r²SCAN gives Sr7Ti9P4O16 (space group I4mm) a density of 4.60 g cm⁻³, a decomposition energy (negative if stable) of 49 meV per atom, an E_coh per atom of 6.01 eV per atom and a total density of states (TDOS) at EF of 0.22 per eV per atom.

r²SCAN predicts that Ta₂VRe (space group P4/mmm) has a bulk modulus K of 225 GPa.

PBE gives CaMoPt (space group F4̄3m) a formation energy per atom of 0.4 eV per atom.

Stillinger-Weber (force field) gives HgZn₂S₂Te (space group P3m1) a GH of 31.99 GPa, an isotropic Young's modulus in the Voigt–Reuss–Hill (VRH) scheme of 85.31 GPa, a C11 of 147.3 GPa, a C12 of 72.63 GPa, a C13 of 54.57 GPa and a C33 of 118.3 GPa.

the Wannier-Mott model (on r2SCAN's masses and permittivity) gives In₃AsSe₃ (space group Pmm2) a Wannier exciton Bohr radius aX of 43.5 Å and an exciton binding energy Eb (Wannier–Mott model) of 0.021 eV.

LDA gives SnSi5 (space group P-3m1) an electronic DOS in a window of about ±0.4 eV centered on the Fermi energy of 0.085 states/eV per atom.

In experiments on TlInS2 (layered, C2/c), the smallest direct gap is 2.58 eV (10 K, absorption and reflection spectroscopy). HSE06@PBE predicts that TlInS₂ (space group I4/mcm) has a theoretical direct band gap of 1.258 eV.

PBEsol predicts that ordered Sr₀.₂₅Ca₀.₇₅ (space group Pm3̄m) has an average volume per atom of 43 A^3/atom.

r²SCAN gives Li₂TaB₄H₂ (space group P6/mmm) a density of 5.38 g cm⁻³, an E_coh per atom of 4.80 eV per atom and a total density of states (TDOS) at EF of 0.06 per eV per atom.

r2SCAN+rVV10 predicts that In(NO₃)₂F (space group C2/m) has a density of 3.03 g cm⁻³ and an E_coh per atom of 3.85 eV per atom.

r²SCAN gives Ba₂PbZrO₆ (space group P4/nbm) an ε∞ of 5.31, a frequency of the lowest-lying optic mode at the zone centre of 31 cm^-1, a highest Γ-point phonon frequency including LO–TO splitting of 776 cm^-1 and an average frequency ω_avg of the polar lattice vibrations of 139 cm^-1.

PBEsol predicts that Ba₂CuO₂Cl (space group R3̄m) (+1.5% uniaxial strain along [0001], other dimensions held) has an E_strain of 0.890 meV per atom and an axial stress under uniaxial loading (tensile positive) of 0.984 GPa.

WC predicts that a sheet of Sc₃Sb₂AsSe₃Te₆ has a theoretical band gap Eg of 0.9 eV.

HSE06@PBE gives InAlO3 (space group R3m) a theoretical band gap Eg of 3.9 eV.

r²SCAN gives RaAuH₂ (space group P4/mbm) a formation energy per atom of -0.4 eV per atom.

In experiments on PdS2 (Pbca), the volume is 18.99 Å³/atom (diffraction). r2SCAN+rVV10 predicts that 1T-PdS₂ has an average volume per atom of 18 A^3/atom.

PBEsol gives Sc₃AlN (space group Pm3̄m) (wavelength: 555, thickness: 200) a minimum principal-axis plasma energy ħω_p,min of 3.07 eV, an intermediate-to-maximum principal plasma frequency ratio of 1, a transparency bandwidth above the lowest plasmon energy of 0.19 eV, a power reflection coefficient at 555 nm of 61 %, a Q_LSP (−ε′/ε″) at 555 nm of 0.08 and a L* of 81.

Experimentally, InPO4 (Cmcm) has a density of 4.828 g/cm³ (orthorhombic). r2SCAN0 gives CrVO4-type InPO₄ (space group Cmcm) a theoretical direct gap Eg^dir of 6.18 eV and a density of 4.86 g cm⁻³.

r²SCAN predicts that Mg4ScO4N (space group I4/m) has a density of 3.69 g cm⁻³, a decomposition energy (negative if stable) of 77 meV per atom and an E_coh per atom of 5.44 eV per atom.

PBEsol gives HfMoN₂ (space group P6̄m2) an average volume per atom of 11 A^3/atom.

r²SCAN predicts that Mg₅PdAl₃ (space group P6̄2m) has a theoretical band gap Eg of 0.0 eV.

PBE gives YCuS₂ (space group P2₁/c) a density of 4.80 g cm⁻³, a decomposition energy (negative if stable) of 5 meV per atom and an E_coh per atom of 4.85 eV per atom.

PBEsol predicts that Y2C (space group R-3m) has a largest site-resolved magnetic moment of 0.04 Bohr magnetons, a volume magnetization μ0M of 0.07 T and an absolute spin polarisation at the Fermi level of 1 %.

r²SCAN predicts that 1T'-TaTe2 (space group C2/m) has a magnetization M of 0.0 Bohr magnetons per atom.